Calculations on Sr7Au3 (space group P63mc) with r2SCAN yield an interband ε2 at 3 eV of 2.3 and an interband ε2 at 5 eV of 3.8.

As measured, LiNb0.25Ta0.75O3 (alloy, R3c) has a band gap of 4.18 eV (diffuse reflectance). With r2SCAN, we obtain for Li4Ta3NbO12 (space group R3) a theoretical Eg (with SOC) of 4.07 eV.

Calculations on Au4IrSc5 (space group P4/mmm, no. 123) with r2SCAN yield an interband ε2 at 0.5 eV of 58, an interband ε2 at 0.75 eV of 20, an interband ε2 at 1 eV of 12, an interband ε2 at 1.25 eV of 8.8, an interband ε2 at 1.5 eV of 7.7 and an interband ε2 at 2 eV of 5.5.

With r2SCAN, we obtain for CaYPd6 (space group P4/mmm) an interband ε2 at 3 eV of 18 and an interband ε2 at 5 eV of 9.0.

Calculations on ordered Cd0.5Zn0.5Rh (space group Fm-3m, no. 225) with r2SCAN yield a softest optical mode frequency at q = 0 (negative if unstable) of 149.7 cm^-1.

Calculations on a self-localized hole in Ba2GeSb4S10 (space group P42/mbc, no. 135) with r²SCAN+rVV10 (remark: no self-trapped carrier was found) yield a polaron self-trapping energy of 0.00 eV.

With r2SCAN, we obtain for chalcopyrite CdGeP2 (space group I-42d) (at 600 K) a median free path ℓ of the phonons that carry heat of 150 nm, a median vg (heat carriers) of 2.6 km s⁻¹ and a median τph (heat carriers) of 53 ps.

Calculations on CoZn2O4 (space group P4122, no. 91) with r²SCAN+U yield an antiferromagnetic ordering temperature of 14 K, a mean-field estimate of the ordering temperature of 20 K, a Curie-Weiss temperature θCW of 1.2 K, an energy width of the spin-wave spectrum of 16 meV, a maximum magnon velocity of 3.3 km s⁻¹ and a minimum spin-wave velocity of 2.3 km s⁻¹.

Calculations on Ba2Pd5As4 (space group Fmmm) with r2SCAN yield a real part of the dielectric function at 633 nm of -0.09 and an imaginary part of the dielectric constant at a wavelength of 633 nm of 13.

Calculations on Br substituting for S in 2H-NbS2 (space group P63/mmc) (6.25% Br) with r²SCAN+rVV10 (remark: doubtful: the cells may differ in a second way, such as a distortion that only some of them made, so their differences needn't come from the stated change) yield a DOS near EF (about ±0.4 eV) of 0.537 states/eV per atom.

With r²SCAN+rVV10, we obtain for BiSb3 (space group R-3m, no. 166) a bulk modulus B of 37 GPa.

With r²SCAN+U, we obtain for KCeBr3 (space group C2/m) a magnetic moment of 0.40 μ_B/atom.

Calculations on Y3TeSe2 (space group P-3m1) with r²SCAN+rVV10 yield an ωp of 4.52 eV, a square root of the mean-square Fermi velocity of 6.39 ×10⁵ m/s, a bulk resistivity × electron mean free path of 16.3 ×10⁻¹⁶ Ω m², an ωp,min of 4.32 eV, a plasma frequency along the direction where it is highest of 4.62 eV and a best-axis ρλ of 15.8 ×10⁻¹⁶ Ω m².

With r²SCAN+U, we obtain for TiZrCu4Gd4La4O20 (space group P-1, no. 2) a modulus of rigidity (G) of 66 GPa and an E of 171 GPa.

Calculations on Sn-In-Zn-O glass (cation ratio Sn:In:Zn = 57:35:8) with r²SCAN+rVV10 (remark: a learned potential made the glass) yield a density d of 6.61 g/cm3.

Calculations on a lead substitutional on bismuth (PbBi) in ScBi3O6 (space group R-3, no. 148) (in the growth limit that most favours this defect) with r²SCAN with HSE06 band edges yield a defect formation energy of the -1 charge state for EF at the valence band edge of 1.72 eV.

With r²SCAN with hybrid band edges, we obtain for a-Ti0.8Sc0.2O1.38N0.35/GaN (remark: a learned potential made the glass) a valence band offset Ev(semiconductor) − Ev(insulator) of -0.039 eV.

With r²SCAN+rVV10, we obtain for ordered Hf0.5Zr1.5Pt (space group P4mm, no. 99) a volume of 19.6 Å³ per atom.

With r2SCAN, we obtain for the AuCu/Ge(111) contact an interface energy E_int of 0.57 J m⁻².

Calculations on AuAg4Pd5 (space group P4/mmm, no. 123) with r2SCAN yield an avg. Bader vol. (Pd) of 16.2 Å^3, an avg. Bader vol. (Ag) of 15.5 Å^3 and an avg. Bader vol. (Au) of 17.1 Å^3.

Calculations on the tantalum–magnesium complex (TaHf–MgHf) in ferroelectric orthorhombic HfO2 with r2SCAN (remark: the host may rearrange around Mg_Hf–Ta_Hf(+1)) yield an E(−1/+1) - E_VBM of 0.36 eV.

With r²SCAN+rVV10, we obtain for UCe2K2S6 (space group C2/m, no. 12) a formation energy relative to the convex hull of 49 meV atom⁻¹, a crystal binding energy relative to isolated atoms of 5.20 eV per atom, a ρ_calc of 3.99 g/cm3 and a formation energy per atom including spin-orbit coupling of -2.020 eV per atom.

With r²SCAN+rVV10, we obtain for a monoclinic La2SiO5(010)/rhombohedral RbYS2(10-14) junction a work of separation W_sep of 0.776 J m⁻², a shortest interatomic distance across the interface of 2.17 Å and a dipole potential step across the interface of 0.132 eV.

Calculations on VYF5 (space group C2/c, no. 15) with r²SCAN+U yield a centroid of the Y-projected phonon DOS of 198 cm^-1, a centroid of the V-projected phonon DOS of 271 cm^-1 and a centroid of the F-projected phonon DOS of 275 cm^-1.

With r2SCAN, we obtain for scheelite-type VLuO4 a highest polar LO phonon frequency of 915 cm^-1.

Calculations on a (100) slab of AgNiLaSi2 (space group P4/nmm, no. 129) (8.3-Å-thick slab) with HISS yield a theoretical band gap of 0.00 eV.

With r2SCAN, we obtain for Nb2Ru3In2 (space group R-3m) an avg. Im ε_inter for λ from 800 to 2500 nm of 26.

Calculations on Na5H4F (space group R-3m, no. 166) with PET-MAD-S 1.6 (machine-learned potential) yield a bulk modulus B of 24 GPa.

With HSE06, we obtain for PbNd2Si2Se8 (space group C2/c) (remark: 4f levels left out) a theoretical band gap of 2.60 eV.

Calculations on MnTl2GeTe4 (space group I-42m, no. 121) with r²SCAN+rVV10 shifted to the HSE06 gap yield a theoretical offset of the absorption onset above the band gap of 0.43 eV, a lowest photon energy with direct absorption coefficient α_dir ≥ 10 μm⁻¹ of 1.63 eV, an α at 589 nm (direct transitions only) of 20 per μm and a η_max of an ideal 0.5 μm thick solar cell (direct transitions only) of 18.0 %.

With r2SCAN, we obtain for Ca2Ag3GaAl4 (space group P-4m2) an Ag–Al nearest-neighbor distance of 2.54 Å, a Ga–Al nearest-neighbor distance of 2.62 Å and a Ca–Al nearest-neighbor distance of 3.29 Å.

Calculations on Pd6RhMg5 (space group Immm, no. 71) with r2SCAN yield a worst-axis resistivity scaling figure of merit ρ0 × λ of 21.8 ×10⁻¹⁶ Ω m².